{"formula": "Ca2NiGe2", "sg": "C2/m", "xc": "DFT-r2SCAN", "magnetic moment [μ_B/atom]": 0.00}
{"formula": "L12 TiPd3", "xc": "DFT-r2SCAN", "magnetic moment [μ_B/atom]": 0.00}
{"formula": "PbThOSe2", "sg": "P4/nmm, #129", "xc": "r2SCAN+rVV10", "magnetic moment [μ_B/atom]": 0.00}
{"formula": "Sr2N", "sg": "R-3m, #166", "xc": "DFT-PBEsol", "magnetic moment [μ_B/atom]": 0.00}
{"formula": "Ni5TiO2F10", "sg": "P-421m", "xc": "r2SCAN+U", "magnetic moment [μ_B/atom]": 0.00}
{"formula": "Cu3VTe2S2", "sg": "Cmm2, #35", "xc": "DFT-r2SCAN", "magnetic moment [μ_B/atom]": 0.00}
{"formula": "antiperovskite Fe3SnC", "xc": "DFT-r2SCAN", "magnetic moment [μ_B/atom]": 0.00}
{"formula": "KCr2O4", "sg": "P2/m", "xc": "DFT-r2SCAN", "remark": "the magnetic order is undecided", "magnetic moment [μ_B/atom]": 0.71}
{"formula": "KAsF6", "sg": "P-31c, #163", "xc": "DFT-HSE06", "magnetic moment [μ_B/atom]": 0.00}
{"formula": "TlPd3O4", "sg": "Fm-3m", "xc": "DFT-r2SCAN", "magnetic moment [μ_B/atom]": 0.00}
{"formula": "TlBaBiF6", "sg": "P-6, #174", "xc": "HSEsol", "magnetic moment [μ_B/atom]": 0.00}
{"formula": "SiHI", "sg": "P2_1/m, #11", "xc": "r2SCAN+D4", "magnetic moment [μ_B/atom]": 0.00}
{"formula": "Ba2Ge3AsF2", "sg": "P4mm, #99", "xc": "DFT-PBEsol", "magnetic moment [μ_B/atom]": 0.00}
{"formula": "VCoB", "sg": "Pnma, #62", "xc": "DFT-r2SCAN", "remark": "the magnetic order is undecided", "magnetic moment [μ_B/atom]": 0.15}
{"formula": "K4CrMoO8", "sg": "P2_1/m, #11", "xc": "DFT-r2SCAN", "magnetic moment [μ_B/atom]": 0.00}
{"formula": "LiHfNSe", "sg": "Pmmn", "xc": "r2SCAN+rVV10", "magnetic moment [μ_B/atom]": 0.00}
{"formula": "Cs3Ag2Pb2Cl9", "sg": "Cmce, #64", "xc": "DFT-r2SCAN", "magnetic moment [μ_B/atom]": 0.00}
{"formula": "SnTe", "sg": "R-3m, #166", "xc": "r2SCAN+rVV10", "magnetic moment [μ_B/atom]": 0.00}
{"formula": "CaMnP2O7", "sg": "P-1, #2", "xc": "r2SCAN+U", "magnetic moment [μ_B/atom]": 0.00}
{"formula": "alpha-BaZn2As2", "sg": "Pnma", "xc": "HSEsol", "magnetic moment [μ_B/atom]": 0.00}
{"formula": "FeNi", "sg": "R-3m, #166", "xc": "DFT-PBEsol", "magnetic moment [μ_B/atom]": 1.57, "lab value": "Fe0.5Ni0.5 (alloy, Fm-3m): saturation moment per atom = 1.65 μB (magnetisation)"}
{"formula": "Rh4Ge5", "sg": "P-4c2, #116", "xc": "DFT-r2SCAN", "magnetic moment [μ_B/atom]": 0.00}
{"formula": "Na3SbSe3", "sg": "Pm-3m, #221", "xc": "r2SCAN+rVV10", "magnetic moment [μ_B/atom]": 0.00}
{"formula": "Mn3TiO6", "sg": "R3", "xc": "DFT-PBE", "magnetic moment [μ_B/atom]": 0.00}